Crystal & Space group & System & Theory & Remark & Calculated band gap [eV] & measured \\
\hline
Gd$_{6}$Co$_{2}$Ga & Immm, orthorhombic & - & r2SCAN meta-GGA & - & 0.00 & - \\
PrGdCu$_{2}$O$_{2}$Se$_{2}$ & P4mm, tetragonal & - & HSE06 hybrid DFT & 4f levels left out & 2.46 & - \\
CrNiRh$_{6}$ & P4/mmm, tetragonal & - & HSE06 hybrid DFT & - & 0.00 & - \\
KCuPuBr$_{5}$ & C2/c, monoclinic & - & HSE06 hybrid DFT & - & 2.69 & - \\
Ti3IrCo2 & P4/mmm & - & HSE06 hybrid DFT & - & 0.00 & - \\
CuInSnS$_{4}$ & Imma, orthorhombic & - & an optimally tuned hybrid with spin-orbit coupling & - & 1.35 & CuInSnS4 (alloy, Fd-3m): band gap 1.58 eV (80 K, photoluminescence) \\
La$_{5}$PtTe$_{4}$ & I4/mmm, tetragonal & - & r²SCAN+rVV10 & - & 0.00 & - \\
Cd3 Mg2 S1 Se1 Te4 Zn1 & Cm & - & GGA-PBEsol & - & 0.96 & - \\
BiNbO$_{4}$ & Cmc2$_{1}$, orthorhombic & under uniaxial strain of +2% in the [100] direction & DFT-LDA & - & 2.24 & unstrained BiNbO4 (phase not stated): band gap 3.5 eV \\
AgVF$_{6}$ & C2/m, monoclinic & - & DD-r²SCANH with spin-orbit coupling & - & 2.81 & - \\
Nd(NO$_{3}$)(SO$_{4}$)·3H$_{2}$O & P2$_{1}$/m, monoclinic & - & HSE06 hybrid DFT & 4f levels left out & 5.28 & - \\
MgPd4 & I4/m & - & r2SCAN meta-GGA & - & 0.00 & - \\